Calculated properties

## (HNO3)(XeF2) (Pnma)
hybrid DFT (HSE06) results
computed bandgap energy: 4.7 eV

## cubic strontium chloride
hybrid DFT (HSE06) results
computed bandgap energy: 6.5 eV
expt.: band gap 7.5 eV

## AcAgCl4 (C2/m)
hybrid DFT (HSE06) results
computed bandgap energy: 4.1 eV

## Hg$_4$P$_2$Se$_3$ (No. 17)
hybrid DFT (HSE06) results
computed bandgap energy: 1.1 eV

## CoTh$_6$Cl$_{15}$ (No. 229)
hybrid DFT (HSE06) results
computed bandgap energy: 1.4 eV

## CoRu$_2$B$_2$ (No. 127)
DFT (r2SCAN) results
computed bandgap energy: 0.0 eV

## InAlO$_3$ (No. 161)
QSGW results
computed bandgap energy: 5.5 eV

## CaGeN2 (I-42d)
hybrid DFT (HSE06) results
computed bandgap energy: 4.1 eV

## LiO (lithium peroxide) (No. 12), -3.6% uniaxial strain along [010], other dimensions held
hybrid DFT (HSE06) results
computed bandgap energy: 4.9 eV
expt.: unstrained LiO (P63/mmc): optical gap 3.0 eV (powder, 295 K, UV/Vis diffuse reflectance)

## HfTiPtS$_6$ (No. 8), on the lattice of HfZrPtS6
HISS results
computed bandgap energy: 1.9 eV

## FeCoPt$_3$ (No. 11)
DFT (r2SCAN) results
computed bandgap energy: 0.0 eV

## Y$_2$IrGe$_2$ (No. 127)
DFT (r2SCAN) results
computed bandgap energy: 0.0 eV

## MnAu3In (P21/m)
DFT (r2SCAN) results
computed bandgap energy: 0.0 eV

## TiMoC (No. 166), on the lattice of TiNbC
DFT (PBEsol) results
computed bandgap energy: 0.0 eV

## C$_{13}$H$_{13}$FO$_4$ (No. 4)
hybrid DFT (HSE06) results
computed bandgap energy: 5.6 eV

## PuTe (Pm-3m)
hybrid DFT (HSE06) results
computed bandgap energy: 0.0 eV

## CsTe$_4$ (No. 14)
r2SCANh results
computed bandgap energy: 1.1 eV

## W$_2$RuPd$_2$Si$_4$ (No. 156)
OFR2 results
computed bandgap energy: 0.0 eV

## CsInTe$_2$ (No. 40)
DFT (r2SCAN) results
computed bandgap energy: 1.8 eV
expt.: CsInTe2 (I4/mcm): band gap 2.16 eV

## InBiTe$_2$ (No. 160)
DFT (PBEsol) results
computed bandgap energy: 0.0 eV

## MgSn$_2$S$_2$Se (No. 71)
DFT (LDA) results
computed bandgap energy: 0.0 eV

## CuBeGaSe$_3$ (No. 9)
hybrid DFT (HSE06) results
computed bandgap energy: 2.1 eV

## Y$_{0.25}$La$_{0.75}$NbO$_4$ (No. 15), random solid solution
hybrid DFT (HSE06) results
computed bandgap energy: 5.3 eV

## Rb$_2$CuHgBr$_5$ (No. 36)
r2SCAN+rVV10 results
computed bandgap energy: 0.7 eV

## C$_3$Si (No. 51)
r2SCANh results
computed bandgap energy: 1.3 eV

## Na$_2$AgSnCl$_6$ (No. 146)
r2SCAN+rVV10 results
computed bandgap energy: 0.0 eV

## Na$_2$SrCaHg$_2$Bi$_2$ (No. 122)
hybrid DFT (HSE06) results
computed bandgap energy: 0.5 eV

## Y$_2$Ni$_3$PdAs$_4$ (No. 115)
hybrid DFT (HSE06) results
computed bandgap energy: 0.0 eV

## BaNiF$_4$ (barium nickel fluoride) (No. 36)
GW (G₀W₀@r2SCAN) results
computed bandgap energy: 7.2 eV

## ZnAt$_2$ (No. 164)
HSE06+D3 results
computed bandgap energy: 2.2 eV

## ZrIrZnIn (No. 216), -1% uniaxial strain along [110]
WC results
computed bandgap energy: 0.0 eV

## C6H3Cl2NO2 (P21/m)
evGW0@r2SCAN results
computed bandgap energy: 5.5 eV